Task: estimate the r2SCAN+rVV10 shifted to the HSE06 gap result for HfY$_{3}$Na$_{3}$Se$_{8}$ (space group R$\bar{3}$m, #166).
Answer: refractive index in the long-wavelength limit 2.42, high-frequency dielectric constant 5.88, optical constant n at 589 nm 2.63, birefringence in the long-wavelength limit 0.185, birefringence at 589 nm 0.273 and photon energy hν at the 1 per micron onset of direct absorption 2.61 eV

Q: What does r2SCAN+rVV10 shifted to the HSE06 gap give for Zr$_{2}$Cs$_{3}$I$_{9}$ (space group P6$_{3}$/mmc, #194)?
A: The refractive index in the long-wavelength limit is 2.23, the high-frequency dielectric constant is 4.98, the optical constant n at 589 nm is 2.22, the birefringence in the long-wavelength limit is 0.177, the birefringence at 589 nm is 0.379 and the photon energy hν at the 1 per micron onset of direct absorption is 1.35 eV.

Q: What does r2SCAN+rVV10 shifted to the HSE06 gap give for NpNaCs$_{2}$Br$_{6}$ (space group Fm$\bar{3}$m, #225)?
A: The refractive index in the long-wavelength limit is 1.71, the high-frequency dielectric constant is 2.92, the optical constant n at 589 nm is 1.74, the V-number is 37, the photon energy hν at the 1 per micron onset of direct absorption is 4.66 eV and the calculated absorption threshold measured from the band-gap energy is 0.92 eV.

Task: estimate the r2SCAN+rVV10 shifted to the HSE06 gap result for AgAl3As2Te2 (space group P-4m2).
Answer: refractive index in the long-wavelength limit 2.79, high-frequency dielectric constant 7.80, optical constant n at 589 nm 3.12, birefringence in the long-wavelength limit 0.075, birefringence at 589 nm 0.055 and photon energy hν at the 1 per micron onset of direct absorption 2.03 eV

Q: What does r2SCAN shifted to the HSE06 gap + spin-orbit coupling give for Bi$_{2}$SF$_{4}$ (space group P4$_{2}$/mnm, #136)?
A: The refractive index in the long-wavelength limit is 2.88, the high-frequency dielectric constant is 8.27, the optical constant n at 589 nm is 3.57, the birefringence in the long-wavelength limit is 0.346, the birefringence at 589 nm is 0.821 and the photon energy hν at the 1 per micron onset of direct absorption is 1.63 eV.

Q: What does r2SCAN shifted to the HSE06 gap give for MoMg$_{2}$SrN$_{4}$ (space group Pmn2$_{1}$, #31)?
A: The refractive index in the long-wavelength limit is 2.29, the high-frequency dielectric constant is 5.23, the optical constant n at 589 nm is 2.39, the birefringence in the long-wavelength limit is 0.014, the birefringence at 589 nm is 0.014 and the V-number is 17.

Q: What does r2SCAN shifted to the HSE06 gap give for MgAgNa$_{2}$F$_{6}$ (space group P2$_{1}$/c, #14)?
A: The refractive index in the long-wavelength limit is 1.50, the high-frequency dielectric constant is 2.24, the optical constant n at 589 nm is 1.52, the birefringence in the long-wavelength limit is 0.125, the birefringence at 589 nm is 0.152 and the V-number is 24.

Q: What does r2SCAN+rVV10 shifted to the HSE06 gap give for Bi$_{2}$HgK$_{2}$Rb$_{2}$ (space group R$\bar{3}$m, #166)?
A: The refractive index in the long-wavelength limit is 2.61, the high-frequency dielectric constant is 6.79, the optical constant n at 589 nm is 3.96, the birefringence in the long-wavelength limit is 0.893, the birefringence at 589 nm is 3.270 and the photon energy hν at the 1 per micron onset of direct absorption is 1.51 eV.

Q: What does r2SCAN+U+rVV10 shifted to the HSE06 gap give for Mn$_{2}$Rb$_{3}$I$_{2}$Br$_{5}$ (space group I4/mmm, #139)?
A: The refractive index in the long-wavelength limit is 1.85, the high-frequency dielectric constant is 3.44, the optical constant n at 589 nm is 1.90, the birefringence in the long-wavelength limit is 0.022, the birefringence at 589 nm is 0.026 and the V-number is 25.

Q: What does r2SCAN+rVV10 shifted to the HSE06 gap give for Rb$_{3}$AsCl$_{6}$ (space group P2$_{1}$/c, #14)?
A: The refractive index in the long-wavelength limit is 1.81, the high-frequency dielectric constant is 3.26, the optical constant n at 589 nm is 1.86, the birefringence in the long-wavelength limit is 0.010, the birefringence at 589 nm is 0.013 and the V-number is 19.

Q: What does r2SCAN+U shifted to the HSE06 gap give for Fe$_{2}$YO$_{4}$ (space group P$\bar{1}$, #2)?
A: The refractive index in the long-wavelength limit is 2.13, the high-frequency dielectric constant is 4.53, the optical constant n at 589 nm is 2.14, the birefringence in the long-wavelength limit is 0.100, the birefringence at 589 nm is 0.919 and the photon energy hν at the 1 per micron onset of direct absorption is 1.85 eV.

Task: estimate the r2SCAN shifted to the HSE06 gap result for NpKRb$_{2}$F$_{8}$ (space group I$\bar{4}$m2, #119).
Answer: refractive index in the long-wavelength limit 1.50, high-frequency dielectric constant 2.24, optical constant n at 589 nm 1.51, birefringence in the long-wavelength limit 0.007, birefringence at 589 nm 0.008 and V-number 49

Task: estimate the r2SCAN shifted to the HSE06 gap result for Be3N2 (space group Ia-3).
Answer: refractive index in the long-wavelength limit 2.04, high-frequency dielectric constant 4.15, optical constant n at 589 nm 2.06, V-number 59, photon energy hν at the 1 per micron onset of direct absorption 6.27 eV and calculated absorption threshold measured from the band-gap energy 1.70 eV

Task: estimate the r2SCAN+rVV10 shifted to the HSE06 gap result for Cs8H3Br4Cl (space group R-3m).
Answer: refractive index in the long-wavelength limit 1.64, high-frequency dielectric constant 2.68, optical constant n at 589 nm 1.67, birefringence in the long-wavelength limit 0.006, birefringence at 589 nm 0.008 and V-number 28

Task: estimate the r2SCAN+rVV10 shifted to the HSE06 gap result for Rb3LiTh2S6 (space group C2/m).
Answer: refractive index in the long-wavelength limit 2.12, high-frequency dielectric constant 4.49, optical constant n at 589 nm 2.21, birefringence in the long-wavelength limit 0.083, birefringence at 589 nm 0.104 and V-number 16

Task: estimate the r2SCAN shifted to the HSE06 gap result for TaBiCa$_{2}$O$_{6}$ (space group R$\bar{3}$, #148).
Answer: refractive index in the long-wavelength limit 2.17, high-frequency dielectric constant 4.73, optical constant n at 589 nm 2.26, birefringence in the long-wavelength limit 0.036, birefringence at 589 nm 0.028 and V-number 19

Q: What does r2SCAN+U shifted to the HSE06 gap give for Mo$_{13}$O$_{33}$ (space group P1, #1)?
A: The refractive index in the long-wavelength limit is 3.16, the high-frequency dielectric constant is 10.0, the optical constant n at 589 nm is 2.28, the birefringence in the long-wavelength limit is 0.644, the birefringence at 589 nm is 0.186 and the photon energy hν at the 1 per micron onset of direct absorption is 0.64 eV.

Q: What does r2SCAN+rVV10 shifted to the HSE06 gap give for AgLiTeCl$_{6}$ (space group P$\bar{3}$1c, #163)?
A: The refractive index in the long-wavelength limit is 2.22, the high-frequency dielectric constant is 4.94, the optical constant n at 589 nm is 2.38, the birefringence in the long-wavelength limit is 0.003, the birefringence at 589 nm is 0.016 and the V-number is 9.2.

Task: estimate the r2SCAN+rVV10 shifted to the HSE06 gap result for PuBr3 (space group C2/m).
Answer: refractive index in the long-wavelength limit 2.02, high-frequency dielectric constant 4.08, optical constant n at 589 nm 2.08, birefringence in the long-wavelength limit 0.123, birefringence at 589 nm 0.148 and V-number 21

Task: estimate the r2SCAN+rVV10 shifted to the HSE06 gap result for HgTaI6 (space group C2/m).
Answer: refractive index in the long-wavelength limit 3.28, high-frequency dielectric constant 10.7, birefringence in the long-wavelength limit 1.868, birefringence at 589 nm 2.885, photon energy hν at the 1 per micron onset of direct absorption 1.25 eV and calculated absorption threshold measured from the band-gap energy 0.05 eV

Q: What does r2SCAN shifted to the HSE06 gap give for Mg$_{4}$B$_{6}$O$_{13}$ (space group I$\bar{4}$3m, #217)?
A: The refractive index in the long-wavelength limit is 1.62, the high-frequency dielectric constant is 2.61, the optical constant n at 589 nm is 1.63, the V-number is 85, the photon energy hν at the 1 per micron onset of direct absorption is 7.44 eV and the calculated absorption threshold measured from the band-gap energy is 0.70 eV.

Task: estimate the r2SCAN+U shifted to the HSE06 gap result for SnCrCsF$_{6}$ (space group Cm, #8).
Answer: refractive index in the long-wavelength limit 1.59, high-frequency dielectric constant 2.53, optical constant n at 589 nm 1.61, birefringence in the long-wavelength limit 0.049, birefringence at 589 nm 0.053 and V-number 44

Q: What does r2SCAN shifted to the HSE06 gap give for WBaO$_{4}$ (space group P2$_{1}$/m, #11)?
A: The refractive index in the long-wavelength limit is 2.08, the high-frequency dielectric constant is 4.31, the optical constant n at 589 nm is 2.13, the birefringence in the long-wavelength limit is 0.152, the birefringence at 589 nm is 0.174 and the V-number is 26.
In experiments on WBaO4 (I41/a), the refractive index is 1.84.

Task: estimate the r2SCAN shifted to the HSE06 gap + spin-orbit coupling result for BiTl$_{3}$S$_{3}$ (space group P2$_{1}$/m, #11).
Answer: refractive index in the long-wavelength limit 3.60, high-frequency dielectric constant 12.9, optical constant n at 589 nm 4.33, birefringence in the long-wavelength limit 0.033, birefringence at 589 nm 0.076 and photon energy hν at the 1 per micron onset of direct absorption 0.97 eV

Q: What does r2SCAN+U shifted to the HSE06 gap give for OsFeO$_{4}$ (space group I4$_{1}$md, #109)?
A: The refractive index in the long-wavelength limit is 2.97, the high-frequency dielectric constant is 8.80, the optical constant n at 589 nm is 3.71, the birefringence in the long-wavelength limit is 0.109, the birefringence at 589 nm is 0.357 and the photon energy hν at the 1 per micron onset of direct absorption is 1.56 eV.

Task: estimate the r2SCAN+U shifted to the HSE06 gap result for LiNiSnO4 (space group Imma).
Answer: refractive index in the long-wavelength limit 2.12, high-frequency dielectric constant 4.51, optical constant n at 589 nm 2.37, birefringence in the long-wavelength limit 0.233, birefringence at 589 nm 0.184 and photon energy hν at the 1 per micron onset of direct absorption 2.38 eV

Q: What does r2SCAN+U shifted to the HSE06 gap give for Ni$_{3}$Na$_{3}$AsO$_{8}$ (space group P$\bar{1}$, #2)?
A: The refractive index in the long-wavelength limit is 2.21, the high-frequency dielectric constant is 4.86, the optical constant n at 589 nm is 2.73, the birefringence in the long-wavelength limit is 0.498, the birefringence at 589 nm is 1.425 and the photon energy hν at the 1 per micron onset of direct absorption is 1.76 eV.

Task: estimate the r2SCAN shifted to the HSE06 gap result for Mo$_{2}$K$_{3}$RbO$_{8}$ (space group P$\bar{3}$m1, #164).
Answer: refractive index in the long-wavelength limit 1.72, high-frequency dielectric constant 2.95, optical constant n at 589 nm 1.75, birefringence in the long-wavelength limit 0.032, birefringence at 589 nm 0.034 and V-number 34

Task: estimate the r2SCAN+rVV10 shifted to the HSE06 gap result for SnAg$_{2}$SeS$_{2}$ (space group Cmc2$_{1}$, #36).
Answer: refractive index in the long-wavelength limit 2.80, high-frequency dielectric constant 7.81, optical constant n at 589 nm 2.99, birefringence in the long-wavelength limit 0.162, birefringence at 589 nm 0.221 and photon energy hν at the 1 per micron onset of direct absorption 1.07 eV

Task: estimate the r2SCAN+rVV10 shifted to the HSE06 gap result for CsMnCmSe$_{3}$ (space group Cmcm, #63).
Answer: refractive index in the long-wavelength limit 2.29, high-frequency dielectric constant 5.27, optical constant n at 589 nm 2.44, birefringence in the long-wavelength limit 0.189, birefringence at 589 nm 0.270 and V-number 10

Task: estimate the r2SCAN+rVV10 shifted to the HSE06 gap result for 3R-WSe$_{2}$ (space group R3m, #160).
Answer: refractive index in the long-wavelength limit 3.44, high-frequency dielectric constant 11.9, optical constant n at 589 nm 4.21, birefringence in the long-wavelength limit 0.672, birefringence at 589 nm 1.410 and photon energy hν at the 1 per micron onset of direct absorption 2.03 eV
In the lab, WSe2 (P63/mmc) shows a refractive index of 4.5. In the lab, WSe2 (layered, uniaxial, P63/mmc) shows a size of the birefringence of 1.34 (at 1550 nm, optically negative, spectroscopic ellipsometry).

Q: What does r2SCAN+rVV10 shifted to the HSE06 gap give for YTlS$_{2}$ (space group R$\bar{3}$m, #166)?
A: The refractive index in the long-wavelength limit is 2.57, the high-frequency dielectric constant is 6.60, the optical constant n at 589 nm is 2.74, the birefringence in the long-wavelength limit is 0.087, the birefringence at 589 nm is 0.110 and the photon energy hν at the 1 per micron onset of direct absorption is 3.28 eV.